Simulation summary

MnTlAs in P4/nmm by r²SCAN => net magnetization 0.00 Bohr magnetons per atom
AgMgPdSn in F-43m by LDA => lowest optical phonon frequency at Γ (imaginary shown as negative) 85.83 cm^-1
alpha-Bi by PET-OMAD-S (machine-learned potential) => atomic volume 34.4 Å³ per atom [measured: volume 35.38 Å³/atom (diffraction)]
Fe2WO6 in I4/mmm by GGA-PBE => maximum local magnetic moment 3.17 μB, saturation magnetisation μ_0M_s 0.00 T, min(E_non-FM) − EFM -581 meV per magnetic atom
SrCaO2 in P4/mmm by HSE (remark: doubtful: it includes the strain energy of another functional's geometry) => ΔE_mix vs. Fm-3m SrO and Fm-3m CaO 50.25 meV per atom
NdCdOBr3 in P-3m1, temperature: 300 by Boltzmann equation in r²SCAN+rVV10 => BTE-calculated mean phonon thermal conductivity κph at 300 K using the r²SCAN functional 3.55 W m-1 K-1, mean relative phonon linewidth at 300 K (BTE, r2SCAN) 2.9 %, coherence fraction κC/(κP + κC) at 300 K from r2SCAN BTE calculations 4 %
Ba2B6O9(OH)4 in P21 by r²SCAN (remark: without LO-TO splitting) => maximum zone-center phonon frequency (no LO-TO splitting) 3695 cm^-1
Zr2Nb5Rh6 in R-3m by r²SCAN => D_calc 9.74 g/cm3, E_coh 6.40 eV per atom, Fermi-level density of states 0.79 per eV per atom
LiTlI in P4/nmm, wavelength: 633, thickness: 10 by r²SCAN => b* color value (+ yellow, − blue) 1, chroma C* 18, fraction of incident solar radiation absorbed by a flat surface 51 %, daylight transmittance at a film thickness of 10 nm 52 %, width of the energy window where the principal components of Re ε differ in sign 0.45 eV, reflectance contrast between polarisations at 633 nm 26 points
CaSe in P63/mmc by r²SCAN => atomic volume 32.0 Å³ per atom
TiCuAl in I4mm by GGA-PBEsol => elastic stiffness coefficient c13 111.0 GPa, elastic stiffness coefficient c33 183.6 GPa, elastic stiffness coefficient c44 111.8 GPa, directionally averaged bare plasma frequency 3.795 eV, in-plane Drude plasma frequency 3.578 eV, ħω_p,c 4.197 eV
LiBiO3 in R-3c by PW91 (remark: doubtful: it includes the strain energy of another functional's geometry) => formation energy per atom -1.27 eV per atom